Rh₂Si (Pnma) by optB86b-vdW => atomic volume 13 Å³ per atom
MnBi₃O₆ (Cmc2₁) by r2SCAN+U => atomic volume 15 Å³ per atom
tetragonal Mn₂Sb (P4/nmm) by r2SCAN+D4 => atomic volume 18 Å³ per atom [measured: volume 18.17 Å³/atom (diffraction)]
Co₁₃Mn₃ (Cmm2) by DFT (PBEsol) (remark: doubtful) => atomic volume 10 Å³ per atom
AuPt₃ (Cmmm) by DFT (PBEsol) => atomic volume 15 Å³ per atom
AlSr₃N₃ (P6₃/m) by r2SCAN meta-GGA => atomic volume 19 Å³ per atom
NiAl4Sn (P4/mmm) by LAK => atomic volume 19 Å³ per atom
Al₅Mo (P-62m) by HISS => atomic volume 15 Å³ per atom [measured: Al5Mo (R-3c): volume 15.47 Å³/atom (diffraction)]